At the HSE06 hybrid DFT level, Mg2OS (Pmmn) shows a calculated least direct gap of 4.39 eV, a density of 2.90 g/cm³ and an energy above competing phases of 62 meV/atom.
As measured, NbN (hexagonal epsilon-NbN, P63/mmc) has a bulk modulus of 373.3 GPa (ceramic, 300 K, ultrasonic interferometry). According to DFT (PBEsol), WC-type niobium(III) nitride (remark: doubtful: it relaxed to a cell whose proportions differ from the given one's by over 8%) has a bulk modulus of 339 GPa.
According to r2SCAN meta-GGA, intermetallic Zr2Pd2Zn (No. 127) has a unscreened plasma energy of free electrons of 3.72 eV, a least unscreened plasma energy over polarisations of 3.24 eV, a lowest plasmon of 13.17 eV, a sunlight absorbed by an opaque piece of 41 %, a daylight through a 10 nm film of 21 % and a width of hyperbolic range of 0.00 eV.
According to DFT-LDA, a sheet of platinum disulphide (PtS2) (No. 186) (1-layer-thick film) has a cleavage energy of 0.25 J/m².
At the r2SCAN meta-GGA level, ordered Sc3In0.5Ga0.5 (No. 123) shows a resistivity times mean free path along worst axis of 25.2 ×10⁻¹⁶ Ω m² and a spin polarisation of current of 33 %.
According to vdW-DF3-opt2, MgCdHg2Te4 (P-42m) (remark: without LO-TO splitting) has a highest zone-center phonon of 242 cm⁻¹.
At the r2SCAN meta-GGA level, intermetallic MoPd4Pt5 (No. 123) shows a field gradient's asymmetry (Mo) of 0.00.
At the HSE06 + spin-orbit coupling level, holes in YIrGe2 (yttrium iridium germanide) (No. 71) shows a Seebeck coefficient at 600 K (doping 1e+18 per cm³) of -10 μV/K, a Seebeck coefficient at 600 K (doping 1e+19 per cm³) of -10 μV/K, a Seebeck coefficient at 600 K (doping 1e+20 per cm³) of -11 μV/K and a Seebeck coefficient at 600 K (doping 1e+21 per cm³) of -11 μV/K.
At the r2SCAN+rVV10 level, P6/mmm NbAu2(11-20) on Pm-3m BaSnO3(100) (remark: this method failed a lab check: work of separation) shows a work of separation of 2.67 J/m².
At the r2SCAN meta-GGA level, intermetallic BaAg2Zn5 (No. 71) shows a permittivity at 633 nm (ε1) of -19 and a permittivity at 633 nm (ε2) of 18.
According to PET-OMat-S (machine-learned potential), MgCuSe2 (magnesium copper selenide) (No. 8) has a lowest optical phonon at the zone centre (negative if imaginary) of 47.19 cm⁻¹.
At the HSE06 + spin-orbit coupling level, electrons in ferroelectric tin hexathiohypodiphosphate shows a highest power factor over relaxation time (300 K) of 8.2 ×10¹⁰ W/(m K² s), a highest power factor over relaxation time (600 K) of 17 ×10¹⁰ W/(m K² s) and a highest power factor over relaxation time (900 K) of 23 ×10¹⁰ W/(m K² s).
According to r2SCAN with HSE06 band edges, a hafnium-on-strontium antisite defect (Hf_Sr) in perovskite strontium hafnium sulfide (No. 62) (in the growth environment that most promotes this defect) (remark: further charges may be stable) has a formation energy with Fermi level in mid gap of -0.35 eV.
According to r2SCAN meta-GGA, AlGaRh2Mn2Ti2 (No. 115) has a mean spins with what they induce (Mn) of 3.93 μB.
According to PBE+U, FeMnGeO4 (No. 74) has a largest spin moment on one atom of 4.610 μB.
At the r2SCAN+rVV10 level, In2ZnTeS3 (No. 10) (T/K = 300) shows a median free path (heat carriers) of 70 nm, a median speed (heat carriers) of 1.8 km/s and a median lifetime (heat carriers) of 35 ps.
At the vdW-DF3-opt2 level, ordered Cs2Te0.5Se0.5 (No. 123) shows an electron effective mass of 0.31 electron masses.
According to r2SCAN with HSE06 band edges, interstitial N in Al7BN8 (Cm) (remark: further charges may be stable) has an emission width at 300 K (hole capture at charge -1) of 0.74 eV.
According to r2SCAN meta-GGA, Ta2Te4O13 (No. 7) has a volume of 14.8 Å³ per atom.
At the r2SCAN meta-GGA level, Sc3TlB (scandium thallium boride) (No. 221) shows a phonon-limited resistivity at 300 K of 81.0 μΩ cm.
At the r2SCAN+U level, BaLa2CuO5 (barium lanthanum copper oxide) (No. 108) shows a calculated least direct gap of 1.23 eV.
According to r2SCAN meta-GGA, intermetallic Zn5Ga2Al12 (No. 71) has an interband ε2 (3 eV) of 9.4 and an interband ε2 (5 eV) of 1.5.
According to WC, sulfur on the selenium site (S_Se) (site 2 of 3) in Pb4SnSe5 (lead tin selenide) (No. 166) (x_S = 20%) has a calculated gap between filled and empty levels of 0.081 eV.
At the PBEsol+U level, barium nickel trioxide (BaNiO3) (No. 186) shows a mean electronic relative permittivity of 6.114 and a long-wavelength refractive index (mean over directions) of 2.473.
According to r2SCAN with HSE06 band edges, a film of crystalline Hf3TaC4 on a-HfO2, interfacial oxygen 2 nm⁻² (remark: a learned potential made the glass; doubtful) has a hole barrier of 3.024 eV.
At the r2SCAN meta-GGA level, SrCoOSe (P63mc) shows a bulk modulus of 64 GPa.
At the r2SCAN meta-GGA level, U2OsC2 (I4/mmm) shows an absorption of a small sphere in water (400 to 700 nm) of 12 μm²/μm³ and an absorption of a small sphere in water (700 to 1350 nm) of 4.0 μm²/μm³.
According to r2SCAN meta-GGA, the intermetallic Sr2PtSn2 (001) surface (No. 12) (top layer SrSn, then Sr) has a tensile surface stress averaged over directions of 0.5 N/m.
At the HSE06 hybrid DFT level, LaPd2Sn (R-3m) shows a lowest optical phonon at the zone centre (negative if imaginary) of 47.27 cm⁻¹.
According to r2SCAN with hybrid band edges, a-Nb0.9Ti0.1O2.45/gallium arsenide (remark: a learned potential made the glass; this method failed its lab check) has an electron barrier of 0.501 eV and a hole barrier of 3.669 eV.
At the r2SCAN meta-GGA level, Ni2InSe2S (Cc) shows an elastic constant (C44) of 23.7 GPa, an elastic constant (C55) of 23.3 GPa, an elastic constant (C66) of 29.6 GPa, an elastic constant (C15) of 11.4 GPa, an elastic constant (C25) of -8.4 GPa and an elastic constant (C35) of 5.4 GPa.
According to r2SCAN+rVV10, LiBa2AlS4 (lithium barium aluminum sulfide) (No. 11) (T/K = 300) has a lattice thermal conductivity (a) of 1.2 W/(m K), a lattice thermal conductivity (b) of 1.4 W/(m K) and a lattice thermal conductivity (c) of 1.5 W/(m K).